Calculated properties

formula & space group & experimental value & theory & remark & result \\
\hline
SrCaHgF6 & Imm2 & - & SevenNet-0 (machine-learned potential) & - & highest phonon frequency at q = 0 for the cell used in the calculation 353.9 cm⁻¹; mixing energy relative to Ca2HgF6 and Sr2HgF6 in the Immm structure 5.056 meV atom⁻¹ \\
A15 Nb3Ir & - & Debye temperature 377 K (calorimetric, specific heat) & DFT-PBEsol & - & highest phonon frequency at q = 0 for the cell used in the calculation 291.7 cm⁻¹; Poisson's ratio (Voigt–Reuss–Hill average) 0.304; longitudinal sound speed in the polycrystalline material 5.721 km s⁻¹; transverse sound velocity v_t of the polycrystalline aggregate 3.037 km s⁻¹; Debye temperature derived from elastic moduli 395.5 K \\
LuSc2F9 & R-3 & - & DFT (r2SCAN) & - & highest phonon frequency at q = 0 for the cell used in the calculation 576.0 cm⁻¹ \\
ordered Hf0.5Ti0.5ZrCoSi2 & C222 & - & hybrid DFT (HSE06) & doubtful: the result may have an error that comes from the set-up or the analysis & highest phonon frequency at q = 0 for the cell used in the calculation 507.8 cm⁻¹ \\
ordered Cd0.25Hg0.5Zn0.25Te0.5S0.5 & Amm2 & - & DFT (LDA) & - & highest phonon frequency at q = 0 for the cell used in the calculation 267.8 cm⁻¹ \\
rock-salt CaSe & Fm-3m & - & rVV10 & - & highest phonon frequency at q = 0 for the cell used in the calculation 194.8 cm⁻¹ \\
ZrSn7O16 & P1 & - & DFT-PBEsol & doubtful: the cell isn't fully relaxed & highest phonon frequency at q = 0 for the cell used in the calculation 716.9 cm⁻¹; mixing energy relative to ZrO2 and SnO2 in the Pbca structure 6.593 meV atom⁻¹ \\